{"formula": "Sr2MoWO6", "sg": "C2/m, #12", "xc": "r2SCAN meta-GGA", "cell volume per atom [Å3/atom]": 12.7}
{"formula": "LaTi2Al20", "sg": "Fd-3m, #227", "measured": "volume 17.52 Å³/atom (298 K, diffraction)", "xc": "vdW-DF3-opt2", "cell volume per atom [Å3/atom]": 17.3}
{"formula": "LuCuCoP2", "sg": "I-4m2", "xc": "MACE-MPA-0 (machine-learned potential)", "cell volume per atom [Å3/atom]": 13.8}
{"formula": "V6FeSn", "sg": "Pm-3", "xc": "r2SCAN meta-GGA", "cell volume per atom [Å3/atom]": 13.9}
{"formula": "SrSn2", "sg": "P-3m1, #164", "xc": "r2SCAN+rVV10", "cell volume per atom [Å3/atom]": 32.5}
{"formula": "SrGeAs2O8", "sg": "C2/m, #12", "xc": "MACE-MPA-0 (machine-learned potential)", "cell volume per atom [Å3/atom]": 13.9}
{"formula": "Fr4MnSb2Cl12", "sg": "R-3m, #166", "xc": "r2SCAN+U+rVV10", "cell volume per atom [Å3/atom]": 31.5}
{"formula": "CaRu2Al3", "sg": "P4/mmm, #123", "xc": "HISS", "cell volume per atom [Å3/atom]": 16.2}
{"formula": "Sr2Rh5InB2", "sg": "P4/mbm, #127", "xc": "r2SCAN meta-GGA", "cell volume per atom [Å3/atom]": 15.6}
{"formula": "TiMn4Al", "sg": "F-43m, #216", "case": "-1.5% isotropic strain within the (111) plane", "xc": "CHGNet 0.3.0 (machine-learned potential)", "cell volume per atom [Å3/atom]": 12.3}
{"formula": "ScPt2Zn", "sg": "P4/mmm, #123", "xc": "r2SCAN meta-GGA", "cell volume per atom [Å3/atom]": 15.9}
{"formula": "Be2SSe", "sg": "I-42d", "case": "-3% biaxial strain in the (100) plane", "xc": "PET-OMAD-S (machine-learned potential)", "cell volume per atom [Å3/atom]": 14.9}
{"formula": "IrNi", "sg": "Pm-3m, #221", "xc": "HSE06 hybrid DFT", "cell volume per atom [Å3/atom]": 12.1}
{"formula": "Tl3NdSm2S6", "sg": "C2/m, #12", "xc": "r2SCAN+rVV10", "cell volume per atom [Å3/atom]": 27.1}
{"formula": "BaZn2As2", "sg": "P-3m1, #164", "measured": "BaZn2As2 (Pnma): volume 23.19 Å³/atom (diffraction)", "xc": "r2SCAN meta-GGA", "cell volume per atom [Å3/atom]": 24.1}
{"formula": "InAl2NAs2", "sg": "P3m1", "case": "+3% biaxial strain in the (0001) plane", "xc": "DFT-LDA", "cell volume per atom [Å3/atom]": 20.6}
{"formula": "Ta4Rh3Au", "sg": "I4/mmm, #139", "xc": "r2SCAN meta-GGA", "cell volume per atom [Å3/atom]": 15.9}
{"formula": "Ba3Mg4Sn4", "sg": "Immm", "xc": "r2SCAN meta-GGA", "cell volume per atom [Å3/atom]": 30.8}
{"formula": "BaIn2SiSe2S4", "sg": "P31, #144", "xc": "HSE06+D3", "cell volume per atom [Å3/atom]": 25.1}
{"formula": "Nb3SiC", "sg": "Cmcm, #63", "xc": "r2SCAN+rVV10", "cell volume per atom [Å3/atom]": 14.3}
{"formula": "Ra2ZnSeO6", "sg": "Fm-3m, #225", "xc": "DFT (PBEsol)", "cell volume per atom [Å3/atom]": 13.2}
{"formula": "Sc2Ir2Ga3Al", "sg": "Cm, #8", "xc": "r2SCAN meta-GGA", "cell volume per atom [Å3/atom]": 16.8}
{"formula": "Ca2Ag2AlSn3", "sg": "Cm, #8", "case": "pressurized to 0.5 GPa", "xc": "DFT (PBEsol)", "cell volume per atom [Å3/atom]": 22.9}
{"formula": "MnRuRhGe", "sg": "F-43m, #216", "xc": "vdW-DF2", "cell volume per atom [Å3/atom]": 14.9}
{"formula": "H3CdSBr3", "sg": "P1, #1", "xc": "PET-MAD-S 1.6+D3(BJ) (machine-learned potential)", "cell volume per atom [Å3/atom]": 22.7}
{"formula": "SnTaF7", "sg": "P21/m, #11", "xc": "r2SCAN+rVV10", "cell volume per atom [Å3/atom]": 13.2}
{"formula": "RbLaTiO4", "sg": "P4/nmm, #129", "xc": "r2SCAN meta-GGA", "cell volume per atom [Å3/atom]": 14.8}
{"formula": "TiSnPt2S8", "sg": "C2/m, #12", "case": "under uniaxial strain of +0.8% in the [001] direction", "xc": "PET-OMAD-S+D3(BJ) (machine-learned potential)", "cell volume per atom [Å3/atom]": 19.0}
{"formula": "K2NaLiSSe", "sg": "Pmm2, #25", "xc": "r2SCAN+SOC", "cell volume per atom [Å3/atom]": 25.3}
{"formula": "TiAuIn", "sg": "F-43m, #216", "xc": "SCAN", "cell volume per atom [Å3/atom]": 20.3}
{"formula": "InSb-I", "measured": "volume 33.98 Å³/atom (diffraction)", "xc": "PET-OMat (a learned potential that was trained on PBE), at its own relaxed structure and not DFT's", "cell volume per atom [Å3/atom]": 36.5}
{"formula": "ZrMo2Se8", "sg": "P-3m1, #164", "xc": "HSE06+D3(BJ)", "cell volume per atom [Å3/atom]": 26.6}